Formula & Space group & Case & measured & Theory & Remark & Result \\
\hline
Co2VGa & Fm-3m & - & - & r²SCAN & - & bulk modulus B_0 212 GPa \\
rhombohedral BaSiF6 (barium hexafluorosilicate) & R-3m & As dopant on a Si site, under the most favorable growth conditions for the defect & - & r2SCAN with HSE06 band edges & further charges may be stable & energy of formation for net charge +1 with the electron chemical potential at the VBM -4.00 eV; energy of formation for net charge 0 with the electron chemical potential at the VBM 0.64 eV; energy of formation for net charge -1 with the electron chemical potential at the VBM 6.09 eV; energy of formation for net charge -2 with the electron chemical potential at the VBM 14.84 eV; energy of formation for net charge -3 with the electron chemical potential at the VBM 23.56 eV \\
tetragonal Cu4TiSc & P4/mmm & - & - & r²SCAN & - & heat of formation -0.18 eV per atom \\
rhombohedral ZnPd4Sc2La & R-3m & - & - & r²SCAN & - & unscreened Drude plasma frequency ħω_p 3.49 eV; minimum unscreened plasma energy over polarizations 2.77 eV; lowest bulk plasmon energy 11.81 eV; −ε_1/ε_2 at 633 nm 0.80; percentage of solar radiation absorbed by an opaque slab 38 %; daylight transmittance of a 10 nm film 42 % \\
monoclinic C16H13N3O5 & P21 & - & - & r2SCAN + spin-orbit coupling & - & SOC-induced valence-band spin splitting 0.00 meV; spin splitting Δ_CB 0.00 meV \\
Ba4PtNi & C2/m & on the lattice of Ba4PtPd & - & BEEF-vdW & - & density of electronic states g(E) within roughly 0.2 eV on either side of the Fermi level 0.541 states/eV per atom \\
trigonal IrMgBaO6 & P312 & - & - & r²SCAN & - & in-plane (ab) hole effective mass 3.2 m_e; effective hole mass along the crystallographic c axis 4.5 m_e \\
monoclinic Al4CuIrSc2 & Pm & - & - & r²SCAN & - & density of electronic states g(E) within roughly 0.4 eV on either side of the Fermi level 0.400 states/eV per atom \\
Fm-3m Pt(111) on P63/mmc BN(0001) & - & - & - & r2SCAN+rVV10 & this method failed a lab check: work of separation & ideal work of separation 0.588 J/m2 \\
AlGaN2(100) [wurtzite (11-20)] with an AlPO4(10-10) overlayer & - & - & - & r2SCAN+rVV10 & - & ideal work of separation 1.10 J/m2; shortest interatomic distance across the interface 1.85 Å; interface dipole Δ 2.10 eV \\
Pt2Ge/InAlP2(110) & - & - & - & r2SCAN with HSE06 band edges & this method failed a lab check: a barrier's change between two contacts on one III–V crystal; this method failed a lab check: a barrier's change between two nitrides or other such compounds on Si or Ge & Schottky barrier height for electrons 1.14 eV; Schottky barrier height for holes 1.09 eV \\
orthorhombic Ni3Rb2S4 & Fmmm & - & - & r2SCAN + spin-orbit coupling & - & r2SCAN band gap with spin-orbit coupling 1.02 eV \\
triclinic C14H6K2O18Tb2 & P-1 & - & - & r2SCAN+rVV10 & 4f levels left out & formation energy relative to the convex hull 98 meV/atom; calculated density 2.97 g/cm^3 \\
Hg2SO4 & P2/c & - & formation enthalpy = -740 kJ/mol (298.15 K, CODATA evaluation of measurements) & HSE06, corrected for spin-orbit coupling & - & heat of formation -1.01 eV per atom \\
rhombohedral Ba3NaSbO6 & R-3c & - & - & r²SCAN & - & heat of formation -2.52 eV per atom \\
Ca2CdO3 & Immm & - & - & evGW0@PBEsol & - & computed E_gap 3.54 eV \\
trigonal Mo2WTe2Se4 & P3m1 & Se vacancy, at (0, 0, 0.39), Wyckoff 1a & - & r2SCAN+rVV10 with HSE06 band edges & - & no-phonon line energy for hole trapping by the defect in charge state -1 0.55 eV; Franck–Condon shift for hole capture at charge -1 0.10 eV; average phonon energy for hole capture in charge state -1 19 meV; lower bound on the HR factor for hole capture at charge -1 5.1; classical barrier ΔE_b for non-radiative hole capture in the -1 charge state 0.52 eV; PL peak position for radiative hole capture by the -1 charge state 0.45 eV \\
monoclinic ordered Cs0.4Na0.6H & C2/m & - & - & HSE & - & computed E_gap 4.16 eV \\
monoclinic Al2CaBa2As4 & C2/m & La dopant on a Ca site & - & HSE & - & (0/+) CTL above the VBM 0.82 eV; (0/+) CTL below the CBM 0.01 eV \\
rutile-type vanadium(II) fluoride & - & - & - & HSE & - & electronic contribution to the dielectric constant 2.42; optical refractive index 1.55; birefringence Δn 0.023; normal-incidence reflectivity from ε_∞ 0.047; electronic polarizability α_e 2.87 Å³ per formula unit \\
AgPO3 & P21/c & Li on Ag's site, in the growth that favours it most & - & r2SCAN with HSE06 band edges & - & energy of formation for net charge 0 with the electron chemical potential at the VBM 0.52 eV \\
tetragonal In3BP4 & P-4m2 & - & - & PET-OMAD-S (machine-learned potential) & - & lowest zone-center optical phonon frequency (negative if imaginary) 50.20 cm-1; directionally averaged lattice thermal conductivity κ_L at 300 K 10.12 W/m-K; lattice thermal conductivity perpendicular to the c axis at 300 K 10.80 W/m-K; lattice thermal conductivity parallel to c (300 K) 8.762 W/m-K; average κ_L at 300 K (isotopically pure) 10.16 W/m-K \\
Na2CuAg3Cl6 & C2 & - & - & GGA-PBEsol & - & calculated density 3.573 g/cm^3; mean distance to the closest neighbouring atom 2.453 Å; cell length a 12.57 Å; b-axis lattice constant 6.024 Å; cell parameter along the c axis 8.144 Å; lattice parameter β (conventional cell) 103.3 degrees \\
tetragonal Li2CsTeCl & I4mm & - & - & r2SCAN+rVV10 & - & distance between the nearest lithium and chlorine atoms 2.60 Å; distance between the nearest lithium and tellurium atoms 2.67 Å; distance between the nearest cesium and tellurium atoms 3.84 Å \\